Calculated properties

## ZnBeSe₂ (#115), temperature: 300
HSE results
maximum directional lattice thermal conductivity κ_lat at T = 300 K (BTE with HSE06 force constants): 24.97 W/m·K
Tr(κ_L)/3 of the isotope-pure crystal at 300 K from the phonon Boltzmann equation with HSE06: 25.28 W/m·K
proportion of heat-carrying phonon scattering due to 4-phonon interactions at 300 K (Peierls-Boltzmann equation, HSE06 hybrid functional): 8.4 %
phonon mean free path at 50% cumulative lattice thermal conductivity at 300 K (BTE, HSE06): 116.5 nm
a-axis lattice thermal conductivity at 300 K (BTE, HSE06): 24.97 W/m·K
κ_lat along the b axis at 300 K from the phonon Boltzmann equation in HSE06: 24.97 W/m·K

## SbSe2 (C2/m), holes
HSE06 + SOC results
Seebeck coefficient S at T = 300 K and doping concentration 1e+18 cm⁻³: 622 μV K⁻¹
Seebeck coefficient S at T = 300 K and doping concentration 1e+19 cm⁻³: 424 μV K⁻¹
Seebeck coefficient S at T = 300 K and doping concentration 1e+20 cm⁻³: 234 μV K⁻¹
Seebeck coefficient S at T = 300 K and doping concentration 1e+21 cm⁻³: 71 μV K⁻¹

## MgAg₂GeS₄ (#82)
PET-OMAD-S (machine-learned potential) results
B_0: 62 GPa

## CaScSb (#139)
LDA results
electronic density of states near the Fermi level (within about 0.2 eV): 1.195 states/eV per atom

## BaZn(SeO4)2 (R-3), at 600 K
r²SCAN results
heat-carrier mean free path (median): 4.6 nm
median velocity of the phonons responsible for heat conduction: 2.1 km s⁻¹
median heat-carrier lifetime: 1.8 ps

## Sc₂AlTl (#225)
GGA-PBEsol results
remark: without LO-TO splitting
highest Γ-point phonon frequency: 240 cm^-1

## Pt(111)/GaF₃(0001)
r²SCAN+rVV10 results
shortest distance across the interface: 2.16 Å
interface dipole Δ: -1.77 eV

## AlTiSbO₆ (#102), (210) facet
r²SCAN+U results
surface formation energy: 1.5 J/m²

## gallium(III) telluride (#9), interstitial tellurium, in the growth that favours it most
r²SCAN+rVV10 with HSE06 band edges results
remark: further charges may be stable
defect formation enthalpy with the Fermi energy at midgap: 1.68 eV

## calcium ferrite-type CaAl₂O₄ (#62)
r²SCAN results
max. phonon frequency: 812 cm^-1
highest Γ-point LO phonon wavenumber: 812 cm^-1
first moment of the normalized phonon density of states: 441 cm^-1
Debye characteristic temperature from the first moment of the phonon spectrum: 846 K
maximum phonon gap: 0 cm^-1
energy of zero-point lattice vibrations: 82.0 meV/atom

## Mg6PtIn3 (Pnnm)
r²SCAN results
(ρλ)_max (worst transport axis): 21.1 ×10⁻¹⁶ Ω m²

## ScAuGa₂ (#123)
r²SCAN results
Im ε_inter at ħω = 0.5 eV: 31
Im ε_inter at ħω = 0.75 eV: 40
Im ε_inter at ħω = 1 eV: 30
Im ε_inter at ħω = 1.25 eV: 26
Im ε_inter at ħω = 1.5 eV: 24
Im ε_inter at ħω = 2 eV: 21

## R-3m NaYS2(10-14) on P63/mmc BaAgSb(0001), fit 2
r²SCAN+rVV10 results
separation work: 0.500 J/m²
shortest distance across the interface: 3.03 Å
interface dipole Δ: 1.50 eV

## Ni(001)/Zr-terminated SrZrO₃(101) interface
r²SCAN+rVV10 with HSE06 band edges results
n-type Schottky barrier height: 2.27 eV

## CdF₄ (#12)
r²SCAN+rVV10 results
E_hull: 79 meV/atom
E_coh per atom: 2.45 eV atom⁻¹
mass per unit volume: 4.77 g/cm³

## P63/mmc AuSn(10-11) on Fm-3m MgO(100)
r²SCAN+rVV10 results
shortest distance across the interface: 2.43 Å

## WZn3As4 (Pmn21)
r²SCAN+rVV10 results
magnetic moment: 0.0 Bohr magnetons per atom

## Ba₂InO₃Cl (#129), temperature: 600, bands: hse06, carriers: holes, doping: 19
AMSET without the carriers' screening of phonons (r²SCAN's bands fitted to HSE06's, with spin-orbit coupling) results
μ_h (AMSET, 600 K): 3 cm² V⁻¹ s⁻¹
hole drift mobility along the second-best axis at T = 600 K from AMSET: 4 cm² V⁻¹ s⁻¹
relative contribution of polar optical phonons to hole scattering in the pure crystal at 600 K: 99 %
intrinsic hole–polar-phonon scattering rate at 600 K: 728.0 per ps
AMSET-calculated mobility at 600 K for a hole concentration of 10¹⁹ cm⁻³: 3 cm² V⁻¹ s⁻¹
σ (p = 10¹⁹ cm⁻³, 600 K, AMSET): 4 S/cm

## Cs2Cu3SbF11 (Pm)
r²SCAN+U results
average volume per atom: 17 Å3/atom

## GaCrF₄ (#15)
r²SCAN+U results
number of electrons in occupied 2p states per F atom: 5.6
DOS-weighted average of E − E_VBM over occupied F 2p states: -5.25 eV

## Cr4TlGa (P4/nmm)
LDA results
remark: doubtful: it includes the strain energy of another functional's geometry
E_f: 0.4 eV atom⁻¹

## Dy3CuGeSe7 (P63), interstitial H
r²SCAN with HSE06 band edges results
remark: 4f levels left out
ε(−/+) − E_v: 1.06 eV
E_c − ε(−/+): 0.98 eV

## AuSb (Fm-3m)
r²SCAN results
electronic density of states near the Fermi level (within about 0.2 eV): 0.463 states/eV per atom
mean Fermi speed: 13.20 10⁵ m/s

## AgAsSe₂ (#166)
AM05 results
unit-cell parameter a: 3.866 Å
length of lattice vector c: 19.126 Å
lab value: a = 3.915, c = 20.376 Å (diffraction)